MoTiGe [P3m1] by r²SCAN -> elastic stiffness coefficient c44 44.88 GPa, direction-averaged Drude plasma frequency 3.208 eV, Drude ħω_p (ab-plane component) 3.073 eV, free-carrier plasma energy in the c direction 3.463 eV, ⟨ρλ⟩ (orientational average) 18.76 10⁻¹⁶ Ω m², ρ0λ within the basal plane 17.77 10⁻¹⁶ Ω m²
Ag4TeSe3S4 [P1] by r²SCAN -> D_calc 5.28 g/cm³, energy relative to the most stable decomposition products 56 meV/atom, crystal binding energy relative to isolated atoms 2.79 eV atom⁻¹
AuK2Br4 [P4/mmm] by r²SCAN -> E_f -1.2 eV atom⁻¹
RbTe [Pbam] by r²SCAN -> mean atomic volume 40 Å^3/atom
uranyl sulfate [P4_2/m], compare: structure by PBEsol -> volume calculated with the PBEsol functional 16.49 Å^3/atom, PBEsol formation energy -2.214 eV atom⁻¹ [experiment: UO2(SO4) (phase not stated): formation enthalpy -1845.1 kJ/mol (298.15 K); UO2(SO4) (P21/c): volume 15.08 Å³/atom (diffraction)]
Hg2MgTe3 [I-4m2] by PET-OMAD-S (machine-learned potential) -> elastic stiffness coefficient c44 11.54 GPa, Hill-averaged Poisson ratio 0.396, polycrystalline longitudinal sound velocity 2.688 km/s, transverse elastic wave velocity in the polycrystal 1.115 km/s, Debye temperature from elastic constants 115.8 K
AlWTiC [P-6m2] by PBEsol -> D(E) averaged from about 0.2 eV below to about 0.2 eV above EF 0.529 states/eV per atom, GH 127.2 GPa, VRH Young's modulus 311.2 GPa, elastic stiffness coefficient c11 353.6 GPa, elastic stiffness coefficient c12 93.05 GPa, elastic stiffness coefficient c13 118.1 GPa
cubic spinel calcium ferrite, compare: mixture by RPBE -> volume V from the Hammer–Hansen–Nørskov functional (RPBE) 12.74 Å^3/atom, formation energy computed using the RPBE functional -1.557 eV atom⁻¹, RPBE max. site moment 3.72 μ_B [experiment: CaFe2O4 (Pnma): formation enthalpy -1476.5 kJ/mol (298 K)]
Al4WTa [P4/mmm] by PBEsol -> D_calc 8.368 g/cm³, mean nearest-neighbor separation 2.702 Å, unit-cell parameter a 3.168 Å, lattice parameter c 9.345 Å, mean bond length between the Al site and its 10 nearest neighbours 2.788 Å
Ti5Ge3C [P6_3/mcm] by r²SCAN -> net magnetization 0.0 μB/atom
PtRh [P4/mmm] by PBEsol -> calculated band-gap energy 0.0 eV
Cd2ScSbO6 [R3] by HSE06 -> calculated smallest valence-to-conduction band separation at the same k-point 3.68 eV, D_calc 6.35 g/cm³, energy relative to the most stable decomposition products -2 meV/atom
tetragonal hafnium dihydride, +0.8% (001) biaxial strain by RPBE -> mean atomic volume 9 Å^3/atom [experiment: unstrained HfH2 (I4/mmm): volume 8.77 Å³/atom (diffraction)]
yttrium chromate(V) [I4_1/amd] by r²SCAN -> maximum local moment m_max 0.80 μ_B, magnetisation μ0M 0.15 T, magnitude of the spin polarization at the Fermi level 100 %, energy by which FM order is favored over the best competing order 16 meV per magnetic atom
3C-silicon carbide, -2.4% uniaxial deformation along [110] by PBE0 -> calculated band-gap energy 2.9 eV [experiment: unstrained SiC (3C, F-43m): band gap 2.3 eV (indirect)]
AgAu2SI [P4/nmm] by HSE06 -> calculated smallest valence-to-conduction band separation at the same k-point 1.11 eV
Ni4P11 [Cm] by r2SCAN, from the Fermi surface -> ⟨ωp⟩ 2.17 eV
SnZnSrSe4 [I222] by r²SCAN -> D_calc 4.93 g/cm³, energy relative to the most stable decomposition products 26 meV/atom, crystal binding energy relative to isolated atoms 3.46 eV atom⁻¹ [experiment: SnZnSrSe4 (orthorhombic): density 5.009 g/cm³ (X-ray density)]
KIn4 [I4/mmm] by r²SCAN -> mean atomic volume 30 Å^3/atom
erbium bromide [R-3] by vdW-DF3-opt2 (remark: 4f moments left out) -> net magnetization 0.0 μB/atom
rubidium hexaboride [Pm-3m] by r²SCAN -> modulus of rigidity 119.1 GPa, Young's modulus 278 GPa
Zn2HgS3 [P6_1] by r2SCAN+rVV10 -> net magnetization 0.0 μB/atom
trigonal yttrium oxysulfide by r²SCAN -> net magnetization 0.0 μB/atom
Co2EuKO6 [P4/mmm] by r²SCAN -> D_calc 6.31 g/cm³, crystal binding energy relative to isolated atoms 4.63 eV atom⁻¹, DOS at EF 0.48 per eV per atom
Ta2Ba2O7 [Cmcm] by GW (G0W0 from r2SCAN) -> calculated band-gap energy 4.9 eV
MoPuH9 [P-6m2] by r²SCAN -> D_calc 6.69 g/cm³, crystal binding energy relative to isolated atoms 2.88 eV atom⁻¹
RuVP [Pmmn] by PBEsol (remark: the magnetic order is undecided) -> net magnetization 0.0 μB/atom
CdHgS2 [P-4m2] by PBEsol (remark: doubtful: the gap is so narrow that the bands may be inverted) -> harmonic mean of the directional hole effective masses 0.080 mₑ
ordered ZnS0.5Te0.5 [P3m1], -3% biaxial strain parallel to (0001), zero out-of-plane strain by PBE -> calculated smallest valence-to-conduction band gap at the same k-point 0.268 eV
TiPdBaS3 [Cmcm] by r²SCAN (remark: the magnetic order is undecided) -> net magnetization 0.0 μB/atom
RuP4H4 [C222_1] by r²SCAN -> calculated band-gap energy 2.1 eV
CuAu-ordered In0.5Ga0.5P [P-4m2], -2% (001) biaxial strain by PBE -> CBM effective mass 0.09 mₑ [experiment: In0.5Ga0.5P (alloy, F-43m): electron mass 0.092 m_e (film, optically detected cyclotron resonance)]